DFT results

When Ti4ZnSiN2 (P-6m2) is calculated with r2SCAN, the occupation n_3d per Ti atom is 2.8, the occupied Ti 3d band centre relative to EF is -2.69 eV, the occupation n_3d per Zn atom is 9.9, the occupied Zn 3d band centre relative to EF is -6.96 eV, the occupation n_3p per Si atom is 2.9 and the occupied Si 3p band centre relative to EF is -3.77 eV. We ran r2SCAN on Rb3TlIn2O6 (C2/m) and found that its energy above the hull (EAH) is 2 meV atom⁻¹, its cohesion energy is 3.71 eV/atom, its calculated density is 6.83 g/cc and its formation enthalpy with spin-orbit coupling is -1.521 eV/atom. When Ti incorporated on the Li sublattice (Ti_Li) in ferroelectric LiNbO3 is calculated with DD-RSH-CAM (remark: further charges may be stable), the no-phonon line energy for hole trapping by the defect in charge state +2 is 3.95 eV, the dFC (hole capture, initial charge state +2) is 1.23 eV, the average phonon energy ⟨ħω⟩ for hole trapping at a defect of charge +2 is 80 meV, the lower-bound Huang-Rhys factor for capture of a hole by the defect with charge +2 is 15.3, the classical barrier ΔEb for non-radiative hole capture in the +2 charge state is 1.51 eV and the photoluminescence peak energy for radiative recombination of a valence-band hole with the defect in charge state +2 is 2.73 eV. We ran HSE06 + SOC on the GaAs0.5625Sb0.4375/In0.9375Ga0.0625P heterojunction, coherently strained to (110)-oriented InP and found that its conduction band lineup (In0.9375Ga0.0625P measured from GaAs0.5625Sb0.4375) is -0.094 eV, its valence band lineup (GaAs0.5625Sb0.4375 measured from In0.9375Ga0.0625P) is 0.792 eV, its calculated bandgap of GaAs0.5625Sb0.4375 is 0.653 eV and its calculated bandgap of In0.9375Ga0.0625P is 1.351 eV. We ran r2SCAN on Cl3Np (P6_3/m) (uniaxial strain ε = +1.5% along [0001]) and found that its net magnetic moment μ is 1.0 μB per atom. When Ca5Hg3 (I4/mcm) is calculated with r2SCAN, the calculated bandgap energy is 0.0 eV. When Pd2Ag (I4/mmm) is calculated with PBEsol, the Debye temperature (elastic) is 296.8 K. When HfZrTi6N8 (Fmmm) (+4.5% shear strain between [100] and [010]) is calculated with revTPSS, the calculated bandgap energy is 0.0 eV. When ZrSn2O6 (P-31m) is calculated with r2SCAN, the rigidity modulus is 102 GPa and the E-modulus is 261 GPa. When RhIr (C2/m) is calculated with r2SCAN, the volume-normalized absorption cross section of a small nanosphere in water (400–700 nm) is 6.3 μm²/μm³ and the volume-normalized absorption cross section of a small nanosphere in water (700–1350 nm) is 1.6 μm²/μm³. When Al2Se3 (Cm) is calculated with r2SCAN, the volume is 25 Å3/atom. When Al2Se3 (Cc) is measured, the volume is 24.63 Å³/atom (diffraction). We ran r2SCAN on AmCs2F4O2 (C2/m) and found that its average partial charge on cesium by Bader partitioning is 0.93 e, its average partial charge on americium by Bader partitioning is 2.71 e, its average partial charge on oxygen by Bader partitioning is -0.76 e and its average partial charge on fluorine by Bader partitioning is -0.76 e. When As2LaLi3 (P-3m1) is calculated with r2SCAN, the bulk/shear modulus ratio is 1.27, the longitudinal elastic wave velocity (vl) is 4.98 km s⁻¹, the transverse speed of sound is 3.08 km s⁻¹, the mean acoustic wave velocity is 3.40 km s⁻¹, the Debye characteristic temperature is 377 K and the theoretical minimum κL is 0.86 W m⁻¹ K⁻¹. When the W(110)/Ti-terminated Ti2AlN(0001) interface is calculated with r2SCAN+rVV10, the interface separation energy is 6.26 J/m2, the Wad (capped at 2γ_metal) is 6.26 J/m2, the wetting angle θ is 53.2 degrees and the interfacial distance is 2.33 Å. We ran r2SCAN on BaWO4 (P21/c) and found that its volume is 15 Å3/atom. When BNdO3 (P-1) (600 K) is calculated with r2SCAN, the 3rd-order/2nd-order force ratio in percent for thermal displacements with classical statistics is 19, the percentage contribution of four-phonon processes to the scattering of heat-carrying phonons is 26 and the Wigner coherence term as a percentage of total κL is 35. When B2Fe (Pnma) is calculated with r2SCAN, the occupation n_3d per Fe atom is 6.9, the mean energy of the filled iron 3d states measured from the valence band edge is -2.58 eV, the occupation n_2p per B atom is 2.5 and the mean energy of the filled boron 2p states measured from the valence band edge is -5.57 eV. We ran r2SCAN shifted to the HSE06 gap on AgCl5Na4 (Immm) and found that its photon energy hν at the 1 per micron onset of direct absorption is 5.45 eV, its calculated absorption threshold measured from the band-gap energy is 1.20 eV, its photon energy hν at the 10 per micron onset of direct absorption is 6.05 eV, its direct absorption coefficient at 589 nm is 0.00 per μm and its ideal solar cell efficiency for a 0.5 μm thick absorber with direct absorption only is 0.0 %. We ran LDA on BaS3V (Pm-3m) (pressurized to 2 GPa) and found that its density of states N(E) averaged over approximately EF ± 0.2 eV is 0.546 states/eV per atom and its spin polarization P close to the Fermi level is 14.62 %. When Cu4InSc (F-43m) (uniaxial strain ε = +2.4% along [001]) is calculated with BLYP, the density of states N(E) averaged over approximately EF ± 0.2 eV is 0.149 states/eV per atom, the E(ε) − E(0) is 2.528 meV atom⁻¹ and the uniaxial normal stress (compression negative) is 2.149 GPa. We ran r2SCAN on SiO2 (C2221) and found that its bulk/shear modulus ratio is 0.74, its longitudinal elastic wave velocity (vl) is 5.07 km s⁻¹, its transverse speed of sound is 3.53 km s⁻¹, its mean acoustic wave velocity is 3.83 km s⁻¹, its Debye characteristic temperature is 464 K and its theoretical minimum κL is 1.1 W m⁻¹ K⁻¹. Experiment gives SiO2 (C2/c) a mean speed of sound of 5.042 km/s (measured elastic constants). Experiment gives SiO2 (amorphous) a transverse speed of sound of 3764 m/s (293 K, fused silica) and a Debye temperature of 498.5 K (298 K, from elastic constants, ultrasonic pulse). Experiment gives SiO2 (quartz, P3121) a longitudinal speed of sound of 5900 m/s. When a (110) film of Au3Pt (~8 Å slab cut parallel to {100} of the cubic parent structure, with Fe occupying the outermost Au sites) is calculated with r2SCAN, the calculated bandgap energy is 0.0 eV. We ran PBEsol on ordered Cd0.25Mg0.75Se0.75Te0.25 (R3m) and found that its hole effective mass mh* harmonically averaged over directions is 0.401 mₑ, its Hill-averaged shear modulus GH is 14.09 GPa, its isotropic Young's modulus in the Voigt–Reuss–Hill (VRH) scheme is 38.29 GPa, its single-crystal elastic constant C11 is 67.90 GPa and its single-crystal elastic constant C12 is 35.44 GPa. We ran an estimate of Ce³⁺'s light (PBEsol ΔSCF and a learned potential's force constants, scaled to measurement) on Y2BeAlBO7 (P21) and found that its estimated Ce³⁺ 5d→4f emission energy is 3.03 eV.